PET-OMAD-S (machine-learned potential) predicts that SnPb2SiO8 (space group Cmmm, orthorhombic) has a lowest optical-branch frequency at the BZ center (negative for an imaginary mode) of 60.35 cm^-1, a mean coefficient of linear thermal expansion at T = 300 K of 5.257 10⁻⁶/K, a Grüneisen parameter at 300 K of 0.989, a heat capacity at 300 K under constant pressure of 229.4 J/(mol K) and an entropy at 298.15 K of 240.0 J/(mol K).
PBEsol predicts that Ir3Ga (space group I4/mcm, tetragonal) has a lowest optical-branch frequency at the BZ center (negative for an imaginary mode) of 69.29 cm^-1, a mean coefficient of linear thermal expansion at T = 300 K of 7.465 10⁻⁶/K, a Grüneisen parameter at 300 K of 2.403, a heat capacity at 300 K under constant pressure of 99.08 J/(mol K) and an entropy at 298.15 K of 146.80 J/(mol K).
PBEsol predicts that CaCu2Ga3 (space group P6/mmm, hexagonal) has a lowest optical-branch frequency at the BZ center (negative for an imaginary mode) of 67.29 cm^-1, a mean coefficient of linear thermal expansion at T = 300 K of 18.72 10⁻⁶/K, an α⊥c(300 K) of 20.64 10⁻⁶/K, a linear thermal expansion coefficient parallel to the c axis at 300 K of 14.89 10⁻⁶/K, a Grüneisen parameter at 300 K of 1.956 and a heat capacity at 300 K under constant pressure of 148.92 J/(mol K).
PET-OMAD-S (machine-learned potential) predicts that RuCuAl6 (space group Fm-3m, cubic) has a lowest optical-branch frequency at the BZ center (negative for an imaginary mode) of 114.7 cm^-1, a mean coefficient of linear thermal expansion at T = 300 K of 13.68 10⁻⁶/K, a Grüneisen parameter at 300 K of 2.011, a heat capacity at 300 K under constant pressure of 184.40 J/(mol K) and an entropy at 298.15 K of 223.60 J/(mol K).
PET-OMAD-S (machine-learned potential) gives ZrPdSi (space group F-43m, cubic) a lowest optical-branch frequency at the BZ center (negative for an imaginary mode) of 225.0 cm^-1, a mean coefficient of linear thermal expansion at T = 300 K of 9.116 10⁻⁶/K, a Grüneisen parameter at 300 K of 1.920, a heat capacity at 300 K under constant pressure of 69.57 J/(mol K) and an entropy at 298.15 K of 86.49 J/(mol K).
PET-OMAD-S (machine-learned potential) predicts that TaNbNi2 (space group P4/mmm, tetragonal) has a lowest optical-branch frequency at the BZ center (negative for an imaginary mode) of 115.8 cm^-1, a mean coefficient of linear thermal expansion at T = 300 K of 11.14 10⁻⁶/K, a Grüneisen parameter at 300 K of 2.341, a heat capacity at 300 K under constant pressure of 97.08 J/(mol K) and an entropy at 298.15 K of 136.28 J/(mol K).
PET-OMAD-S (machine-learned potential) gives calcium tungsten oxide (CaWO4) (space group I41/amd, tetragonal) a lowest optical-branch frequency at the BZ center (negative for an imaginary mode) of 67.21 cm^-1, a mean coefficient of linear thermal expansion at T = 300 K of 8.702 10⁻⁶/K, a Grüneisen parameter at 300 K of 0.937, a heat capacity at 300 K under constant pressure of 116.22 J/(mol K) and an entropy at 298.15 K of 144.60 J/(mol K). In experiments on CaWO4 (I41/a), the heat capacity is 114.14 J/(mol K) (single crystal, 298 K) and the standard entropy is 126.4 J/(mol K) (298.15 K, evaluated compilation). In experiments on CaWO4 (scheelite, I41/a), the linear thermal expansion coefficient is 14.1 10⁻⁶/K (polycrystal, 298 to 1123 K, dilatometry). In experiments on CaWO4 (tetragonal, I41/a), the Grüneisen parameter is 1.13 (295 K, Hill average of measured adiabatic single-crystal elastic constants).
r2SCAN gives GeSi7 (space group Amm2, orthorhombic) a lowest optical-branch frequency at the BZ center (negative for an imaginary mode) of 93.78 cm^-1, a mean coefficient of linear thermal expansion at T = 300 K of 3.113 10⁻⁶/K, a Grüneisen parameter at 300 K of 0.538, a heat capacity at 300 K under constant pressure of 161.52 J/(mol K) and an entropy at 298.15 K of 160.56 J/(mol K).